DFT results

| compound | space group | case | theory | remark | result | experiment |
|---|---|---|---|---|---|---|
| D022 TaPt₃ | - | - | DFT-r2SCAN | - | density 20.41 g/cm³; energy above competing phases 12 meV/atom; cohesive energy 7.01 eV/atom; states at Fermi level 0.35 per eV per atom | - |
| Li₅SbO₅ | C2/m | - | DFT-HSE06 | - | density 3.698 g/cm³; mean distance to the nearest neighbour 1.963 Å; lattice constant a 9.690 Å; lattice constant b 3.999 Å; lattice constant c 5.793 Å; β of the conventional cell 108.9 ° | a = 9.724, b = 3.984, c = 5.792 Å (powder neutron diffraction, on the paper's own axes) |
| Li5Fe3O8 | C2/m | - | r2SCAN+U | - | density 3.96 g/cm³; energy above competing phases 29 meV/atom | - |
| ordered Ga₂Si₀.₅Ge₁.₅O₇ | R3̄m | - | DFT-r2SCAN | - | density 6.039 g/cm³; mean distance to the nearest neighbour 1.869 Å; lattice constant a 6.726 Å; lattice constant c 15.77 Å; mean distance from Ga to its 2 nearest neighbours 2.031 Å | - |
| KIrSe₂ | R3̄m | - | r2SCAN+rVV10 | - | density 7.19 g/cm³; energy above competing phases -12 meV/atom; cohesive energy 4.24 eV/atom | - |
| K₂NbAs₂ | Ibam | - | DFT-r2SCAN | - | density 3.32 g/cm³; cohesive energy 3.43 eV/atom | - |
| Ba₅V₅O₁₄ | P3̄m1 | - | r2SCAN+U | - | density 5.53 g/cm³; energy above competing phases 3 meV/atom | - |
| amorphous In50Hf24Zn14Sn12 oxide | - | - | r2SCAN+rVV10 | a learned potential made the glass | density 7.349 g/cm³; Young's modulus 104.434 GPa; mean coordination of the cations 5.615; mean bond length 2.112 Å; formation energy -2.270 eV/atom | - |
| NiGa | P6/mmm | - | DFT-r2SCAN | - | density 7.69 g/cm³; energy above competing phases -2 meV/atom; cohesive energy 4.15 eV/atom; states at Fermi level 0.37 per eV per atom | - |
| La₂Rh₃AgSb₄ | P4̄m2 | - | DFT-r2SCAN | - | density 8.73 g/cm³ | - |
| SbTe2 | C2/m | no spin | r2SCAN+rVV10 | - | density 6.31 g/cm³; cohesive energy 2.67 eV/atom; states at Fermi level 0.107 per eV per atom | - |
| DyCuIn | F4̄3m | - | DFT-r2SCAN | - | density 8.31 g/cm³; energy above competing phases 107 meV/atom; states at Fermi level 1.09 per eV per atom | - |
| TaZn2Al | P4/mmm | - | DFT-r2SCAN | - | density 9.43 g/cm³; energy above competing phases 43 meV/atom; cohesive energy 3.83 eV/atom; states at Fermi level 0.20 per eV per atom | - |
| Ga₃P₂Sb | Imm2 | - | DFT-r2SCAN | - | density 4.768 g/cm³; mean distance to the nearest neighbour 2.405 Å; lattice constant a 4.010 Å; lattice constant b 12.03 Å; lattice constant c 5.674 Å; mean distance from the Ga site to its first shell of neighbours 2.426 Å | - |
| orthorhombic In₂W₃O₁₂ | - | - | DFT-r2SCAN | - | density 5.07 g/cm³; energy above competing phases 9 meV/atom; cohesive energy 5.86 eV/atom | - |
| Nb₄Mo₇Au₆Si₂₀ | I4/mmm | - | DFT-r2SCAN | - | density 8.66 g/cm³; energy above competing phases 52 meV/atom; cohesive energy 5.21 eV/atom; states at Fermi level 0.28 per eV per atom | - |